Calculated properties

## corundum-type In₂S₃, Se atom occupying an In lattice site, dopant: Se, 25%
DFT-HSE06 results
computed max. energy gap near EF: 1.448 eV
computed HOMO-LUMO gap: 0.000 eV
lab value: undoped In2S3 (I41/amd): band gap 2.12 eV (powder, optical characterisation)

## Cd2HgSe3 [R3], Zn substituting for Cd (site 2 of 2), 1 in 8
DD-PBE0+SOC results
computed max. energy gap near EF: 0.623 eV
computed HOMO-LUMO gap: 0.623 eV

## monoclinic ordered AlAs₀.₄Sb₀.₆ [Cm, no. 8], Sn atom occupying a Sb lattice site (site 2 of 2), 1 out of 9
DFT-HSE06 results
remark: doubtful
computed max. energy gap near EF: 0.576 eV
net spin magnetisation per cell: 0.500 μ_B
highest spin magnetic moment among all atomic sites: 0.085 μ_B

## rhombohedral GaS [R3̄m, no. 166], Sc atom occupying a Ga lattice site, 1 out of 14
r2SCAN+D3(BJ) results
computed max. energy gap near EF: 1.424 eV
computed HOMO-LUMO gap: 1.424 eV
lab value: GaS (3-layer polytype, R-3m): band gap 2.55 eV (film, room-temperature photoluminescence)

## rhombohedral SnSr₂I₆ [R3̄m, no. 166], In atom occupying a Sn lattice site, 1 out of 4
DFT (LDA) results
remark: doubtful: the moment doesn't fit the electron count, so bands are partly filled on this k-mesh
computed max. energy gap near EF: 0.971 eV
computed HOMO-LUMO gap: 0.000 eV

## epsilon-MoO₃
r2SCAN+rVV10 results
computed max. energy gap near EF: 2.330 eV
computed HOMO-LUMO gap: 2.330 eV
lab value: MoO3 (Pnma): optical gap 3.05 eV (approximate)

## Pb5S3SeTe [Imm2], neutral Se interstitial, 30-atom cell
DFT-r2SCAN results
computed max. energy gap near EF: 0.765 eV
computed HOMO-LUMO gap: 0.765 eV

## orthorhombic MoYB₄ [Pbam, no. 55], In atom occupying a B lattice site (site 3 of 4), 1 out of 32
PBEsol0 results
remark: doubtful
computed max. energy gap near EF: 0.561 eV
computed HOMO-LUMO gap: 0.561 eV
lab value: undoped MoYB4 (Pbam): band gap 0.28 eV (resistivity vs temperature)

## triclinic Ag₃CsBr₆ [P1, no. 1]
DFT-HSE06 results
computed max. energy gap near EF: 2.701 eV

## La2Sn2O7 [Fd-3m], Cd substituting for Sn, 1 in 8
DFT-HSE06 results
computed max. energy gap near EF: 2.937 eV
computed HOMO-LUMO gap: 0.942 eV
net spin magnetisation per cell: 2 μ_B
highest spin magnetic moment among all atomic sites: 0.273 μ_B
lab value: undoped La2Sn2O7 (cubic, Fd-3m): optical gap 3.93 eV (hydrothermal powder, 13 nm crystallites, from absorption edge, UV-vis diffuse reflectance)

## monoclinic ordered Hg₀.₁₂₅Zn₀.₈₇₅S [Cm, no. 8]
DFT-HSE06 results
computed max. energy gap near EF: 2.601 eV
computed HOMO-LUMO gap: 2.601 eV

## trigonal NbLiO₃
HISS results
computed max. energy gap near EF: 5.900 eV
computed HOMO-LUMO gap: 5.900 eV
lab value: band gap 4.0 eV (approximate value)